DFT results

| Compound | Space group | Case | Theory | Remark | Result | lab value |
|---|---|---|---|---|---|---|
| LuCrSeS | R3m, no. 160 | - | r2SCAN | - | formation energy -1.3 eV per atom | - |
| PbCdSSe | R3m, no. 160 | (112̄0) slab, film thickness 4.1 Å | PBEsol | - | surface electron affinity 3.3 eV | - |
| fluorite-type NbH2 | Fm-3m | +2.4% uniaxial strain along [001] | PBEsol | - | phonon-limited resistivity at 300 K 12 μΩ cm | - |
| Ba₄NiPtAu₂ | Pmm2, no. 25 | - | r2SCAN | - | formation energy -0.6 eV per atom | - |
| InSe, doped with 10^17.45 cm⁻³ Cd, grown at 650 °C with anion share 0.8 | - | - | r2SCAN | - | log10 of the holes per cm³ 17.33; acceptor level 0.0587 eV; log10 of the solubility per cm³ 18.10; supersaturation -0.151 eV | - |
| antifluorite K₂S | - | pressure: 2 GPa | PBEsol on HSE06 bands + SOC | - | electron mobility at 300 K (mean over directions) 61.90 cm²/(V s) | - |
| Co₂GaAl₄ | Cmcm, no. 63 | - | r2SCAN | - | volume 13 Å³ per atom | - |
| Cs₂CdO₂ | I4/mmm, no. 139 | - | HSE06 | - | theoretical band gap 3.0 eV | - |
| 8H-SiC | - | input structure: variant 2 in space group P63mc | GFN1-xTB (tight binding) | - | volume 11 Å³ per atom | volume 10.34 Å³/atom (8-layer polytype, diffraction) |
| NdIrPt₂Be₂ | Pmma, no. 51 | - | r2SCAN+rVV10 | - | volume 15 Å³ per atom | - |
| Rb2MoO4 | C2/m | - | r2SCAN | - | electron self-trapping energy 0.93 eV; depth of the self-trapped electron's level 2.19 eV; depth of the level of an electron self-trapped on Mo 2.19 eV | - |
| Al | R-3m | - | PBEsol | without LO-TO splitting | highest zone-center phonon 420 cm⁻¹ | - |
| β-NbO(PO₄) | P2₁/c, no. 14 | - | r2SCAN | - | density 3.39 g/cm³; energy above competing phases -39 meV/atom; cohesive energy 6.13 eV/atom | - |
| GaN | - | - | PET-MAD-S 1.6 (machine-learned potential) | - | shear modulus (Hill average) 109.5 GPa; Young's modulus (Hill average) 275.1 GPa; elastic constant C11 348.1 GPa; elastic constant C12 126.2 GPa; elastic constant C13 91.94 GPa; elastic constant C33 381.6 GPa | shear modulus 118 GPa, Young's modulus 308 GPa (single crystal), C11 390 GPa (wurtzite, single crystal, bulk), C12 145 GPa (single crystal, 300 K), C13 106 GPa (wurtzite), C33 398 GPa (single crystal, 300 K) |
| Ca7Mg5Te4O24 | P-4 | - | r2SCAN | without LO-TO splitting | highest zone-center phonon 764 cm⁻¹ | - |
| Cs₂Cd₂W₃O₁₂ | P3, no. 143 | - | r2SCAN | - | volume 21 Å³ per atom | - |
| MgHgS2 | P-4m2 | -2% uniaxial strain along [001] | RPBE+SOC | - | electron effective mass 0.18 electron masses | - |
| K₃Si₃B₂O₁₀Cl | C2, no. 5 | gap: G0W0 | the Bethe-Salpeter equation (on r2SCAN's bands, from G0W0's gap) | - | theoretical photon energy of the first bright exciton (counted from G0W0's gap) 7.46 eV | - |
| Ba₂CdAs₂ | Cmc2₁, no. 36 | temperature: 300 | Boltzmann equation in PET-MAD, on a structure that the potential relaxed and DFT didn't | - | share of the lattice thermal conductivity that is tunnelling between modes at 300 K by the Boltzmann equation in a learned potential 10 %; share of the heat-carrying phonons' scattering that is by four-phonon collisions at 300 K by the Boltzmann equation in a learned potential 7 %; free path beyond which half of the heat is carried at 300 K by the Boltzmann equation in a learned potential 21.7 nm | - |
| LiAg₃SeS | P6̄m2, no. 187 | - | r2SCAN | - | formation energy -0.4 eV per atom | - |
| Tl2YMgOF5 | I4mm | no spin | r2SCAN | - | formation energy -3.1 eV per atom | - |
| CoCuAl₂ | Fm3̄m, no. 225 | - | PBEsol | without LO-TO splitting | highest zone-center phonon 331 cm⁻¹ | - |
| PtHfSe₂S₂ | P3̄m1, no. 164 | - | HSE06 | - | theoretical least direct gap 1.80 eV | - |
| Cd₂P₃I | C2/c, no. 15 | - | r2SCAN+rVV10 | - | density 5.17 g/cm³; energy above competing phases -15 meV/atom; cohesive energy 2.78 eV/atom | - |
| AgTi₃Te₆ | P3̄1m, no. 162 | - | r2SCAN+rVV10 | - | formation energy -0.7 eV per atom | - |
| Li₂ZnGeO₄ | Pc, no. 7 | - | an optimally tuned hybrid (PBE-based) | - | tuned share of exact exchange at short range 30.7 %; spread of the Wannier function that it's tuned on 0.89 Å² | - |
| BeHgZnTe3 | P3m1 | - | PBEsol | - | lowest optical phonon at the zone centre (negative if imaginary) 25.25 cm⁻¹ | - |
| Mn₂As₂O₇ | P3̄1m, no. 162 | - | r2SCAN+U | - | theoretical least direct gap 2.36 eV | - |
| PbRuO₃ | Pm3̄m, no. 221 | - | LDA (VWN) | - | density of states at the Fermi level 0.704 states/eV per atom; spin polarisation near the Fermi level 2.15 %; largest spin moment on one atom 0.685 μB | - |
| AgAl₃ | Pm3̄m, no. 221 | fixed CuAl₃ cell | PBEsol | doubtful | mean Fermi velocity 12.86 10⁵ m/s | - |
| ZrO2 | P42/nmc | - | WC | - | theoretical band gap 4.0 eV | band gap 5.8 eV (tetragonal) |
| MgHgPb | P4/nmm | no spin | r2SCAN | - | density 8.94 g/cm³; cohesive energy 1.67 eV/atom; states at Fermi level 0.37 per eV per atom | - |